Calculated properties

With DFT (r2SCAN), we obtain for ordered In₀.₅Ga₀.₅AlS₃ [C2/c] an atomic volume of 23 Å³ per atom.
With DFT (PBEsol), we obtain for ordered IrAl₀.₅In₀.₅O₄ [P-1] an atomic volume of 11 Å³ per atom.
Calculations on Zn₂PI [I-42d] with hybrid DFT (HSE06) yield an atomic volume of 26 Å³ per atom.
With DFT (r2SCAN), we obtain for V₂Ti₄Ge₃C₃ [C2/c] an atomic volume of 13 Å³ per atom.
With DFT (r2SCAN), we obtain for La3InO6 [R-3] an atomic volume of 17 Å³ per atom.
With MS-PBEl, we obtain for Ti6N [P-31m] (+1.5% biaxial strain in the (0001) plane) an atomic volume of 16 Å³ per atom.
Calculations on ZrCu2Zn3 [P6/mmm] with r2SCAN+rVV10 yield an atomic volume of 14 Å³ per atom.
As measured, unstrained AlCuO2 (R-3m) has a volume of 10.04 Å³/atom (diffraction). Calculations on delafossite AlCuO₂ [R-3m] (under uniaxial strain of -1% in the [0001] direction) with PET-OMat-S (machine-learned potential) yield an atomic volume of 10 Å³ per atom.
With DFT (r2SCAN), we obtain for Si6CSn3Ge2 [C2] an atomic volume of 22 Å³ per atom.
With r2SCAN+U, we obtain for MnNi₁₅O₁₆ [P-1] an atomic volume of 9 Å³ per atom.
Calculations on AlZrC [P4/nmm] with TM yield an atomic volume of 14 Å³ per atom.
Calculations on AgAlSiSe4 [I-4] with SevenNet-0 (machine-learned potential) yield an atomic volume of 26 Å³ per atom.
Calculations on Cd2SeTe [P3m1] with DFT (LDA) yield an atomic volume of 30 Å³ per atom.
With DFT (r2SCAN), we obtain for In₂Pt₄LaCa [P-6m2] an atomic volume of 21 Å³ per atom.
Calculations on Cu4NiAl3S8 [P-4] with DFT (r2SCAN) yield an atomic volume of 18 Å³ per atom.
Calculations on ordered Ba₀.₅Sr₀.₅Ca₂PBi [I4mm] with hybrid DFT (HSE06) yield an atomic volume of 37 Å³ per atom.